Simulation summary

1. monoclinic Li7Mn5O12 in P2/m, #10: HSE06 calculated band gap 0.00 eV
2. AuZnIn in F-43m: PBEsol calculated band gap 0.00 eV
3. monoclinic Na2ZnGe2S6 in Cc, #9: r²SCAN+rVV10 calculated band gap 2.71 eV; vs measured: band gap 3.25 eV
4. orthorhombic C8O4Se2 in Pca2_1, #29: r²SCAN+D3(BJ) calculated band gap 1.61 eV
5. monoclinic Au2AgNiIn2 in C2, #5: PBEsol calculated band gap 0.00 eV
6. hexagonal GaTi4N2S in P-6m2, #187: r²SCAN calculated band gap 0.00 eV
7. hexagonal WMoCo2P4 in P-6m2, #187: HSE06 calculated band gap 0.00 eV
8. Y3GeC in Cmcm, (100) surface, 7.4 Å film: PBEsol calculated band gap 0.00 eV
9. Si0.373Ge0.627 in Fd-3m, random alloy: HSE06 calculated band gap 1.06 eV; vs measured: Si0.373Ge0.627 (alloy, amorphous): optical gap 1.51 eV (film, hydrogenated (a-SiGe:H), Tauc gap, Ge fraction from XPS, Tauc plot)
10. tetragonal Fe2MnAl in I4mm, #107: r²SCAN calculated band gap 0.00 eV
11. Ag3PS4 in I-42m: TASK calculated band gap 2.19 eV; vs measured: Ag3PS4 (Pmn21): band gap 2.43 eV (powder, diffuse reflectance)
12. orthorhombic Sn3Se in Pmm2, #25: r²SCAN calculated band gap 0.00 eV
13. monoclinic La3PS2 in C2/m, #12: HSEsol calculated band gap 0.00 eV
14. orthorhombic MgSi2O5 in Ccc2, #37: r²SCAN calculated band gap 5.64 eV
15. cubic Ba4Ag in Pm-3m, #221: PBEsol calculated band gap 0.00 eV
16. tetragonal Cs2ThRu4Si2P2 in I4/mmm, #139: HSE06 calculated band gap 0.00 eV
17. orthorhombic Sc4RhPd2 in Cmmm, #65: r²SCAN calculated band gap 0.00 eV
18. kesterite-type copper zinc tin sulphide, (001) plane strained biaxially by +2.4%: LDA (remark: doubtful: the gap is so narrow that the bands may be crossed or inverted) calculated band gap 0.05 eV
19. hexagonal TiMoCo6 in P-6m2, #187, (0001) plane strained biaxially by -1%: SCAN calculated band gap 0.00 eV
20. PtWCl6 in P-1: r²SCAN+rVV10 calculated band gap 0.57 eV
21. monoclinic Sn2O in P2_1/c, #14: r²SCAN+rVV10 calculated band gap 0.00 eV
22. cubic Al4As3Bi in P-43m, #215, using the Ga4As3Bi cell parameters: GW (G₀W₀@r²SCAN) calculated band gap 1.14 eV
23. tetragonal Fe3Ni2 in I4/mmm, #139: r²SCAN calculated band gap 0.00 eV
24. orthorhombic Mn2AlIn3 in Fmmm, #69: HSE06 calculated band gap 0.00 eV